First-principles data

Crystal	Symmetry	System	measured	Theory	Remark	Result
molybdenum(VI) sulfide	Imma	-	-	LDA	-	lowest optical phonon at the zone centre (negative if imaginary) -56.02 cm⁻¹
SrAuGe2	Cmcm	-	-	PET-MAD-S 1.6 (machine-learned potential)	-	lowest optical phonon at the zone centre (negative if imaginary) 30.84 cm⁻¹
cubic perovskite potassium trifluoromagnesate	-	under +1.12% shear between [001] and [110]	unstrained KMgF3 (Pm-3m): thermal conductivity 10 W/(m K) (295 K)	PBEsol	-	lowest optical phonon at the zone centre (negative if imaginary) 143.5 cm⁻¹; mean lattice thermal conductivity at 300 K 6.109 W/(m K); mean lattice thermal conductivity at 300 K with a single isotope of each element 6.158 W/(m K)
Sc3GeS2	P-3m1	-	-	PBEsol	-	lowest optical phonon at the zone centre (negative if imaginary) 131.7 cm⁻¹; resistivity from phonons at 300 K (in the basal plane) 39.11 μΩ cm; resistivity from phonons at 300 K (along c) 47.16 μΩ cm; electron-phonon coupling constant λ 0.413; electrons' mean free path at 300 K 4.652 nm
LiCdSBr	P3m1	-	-	LDA	-	lowest optical phonon at the zone centre (negative if imaginary) 43.21 cm⁻¹
ordered AlI0.5Br0.5	C2/m	lattice fixed to that of Ga2IBr	-	rVV10	-	lowest optical phonon at the zone centre (negative if imaginary) -31.48 cm⁻¹
ordered AlP0.5As0.5	P3m1	lattice fixed to that of Ga2PAs	-	r2SCAN	-	lowest optical phonon at the zone centre (negative if imaginary) 50.54 cm⁻¹
Hf2SnS2Se4	P3m1	+3% biaxial strain in the (0001) plane, other dimensions held	-	PET-OMAD-S+D3(BJ) (machine-learned potential)	-	lowest optical phonon at the zone centre (negative if imaginary) 20.95 cm⁻¹
Mn3Pt	Pm-3m	(110) plane strained biaxially by +3%	-	PBEsol	doubtful	lowest optical phonon at the zone centre (negative if imaginary) 131.8 cm⁻¹
PbH2CdO2Cl2	P3m1	-	-	r2SCAN	-	lowest optical phonon at the zone centre (negative if imaginary) 37.80 cm⁻¹
MgLa2Al	Fm-3m	lattice fixed to that of MgY2Al	-	r2SCAN	-	lowest optical phonon at the zone centre (negative if imaginary) 143.2 cm⁻¹
C26H10N4	P-1	at 6 GPa	-	r2SCAN+D3(BJ)	-	lowest optical phonon at the zone centre (negative if imaginary) 59.84 cm⁻¹